DFT results

Task: estimate the HSE06+D3(BJ) result for MgTe (magnesium telluride) [R-3m].
Answer: theoretical band gap 2.82 eV
Measurements on MgTe (F-43m) find a band gap of 3.6 eV.

Task: estimate the r²SCAN result for spinel Cu2GeO4.
Answer: formation energy -1.18 eV per atom

Task: estimate the r²SCAN result for La2OSeF2 [P63/m].
Answer: hole mass (in the ab plane) 6.8 m_e and hole mass (along c) 0.86 m_e

Q: What does r²SCAN give for BaZnBe2(BO3)2F2 [P-3]?
A: The formation energy is -2.95 eV per atom.

Task: estimate the r2SCAN + SOC result for CaOs2O6 [P-31m].
Answer: magnetic anisotropy constant 43.2 MJ/m³ and magnetic anisotropy energy 16 meV per magnetic atom

Task: estimate the Stillinger-Weber (force field) result for Hg2Zn3Se4Te [R3m].
Answer: bulk modulus 64 GPa

Task: estimate the r²SCAN result for LaVO4 [P21/c].
Answer: Debye mean of the sound speeds 3.20 km/s, highest sound speed in any direction 6.65 km/s, lowest sound speed in any direction 2.27 km/s, acoustic impedance of a polycrystal 28.6 MRayl and least lattice thermal conductivity at 300 K by Cahill's model 0.97 W/(m K)

Q: What does r²SCAN give for CoNi2Pt [Pmm2]?
A: The reflectance (450 nm) is 67 %, the reflectance (550 nm) is 68 %, the reflectance (633 nm) is 68 % and the reflectance (650 nm) is 68 %.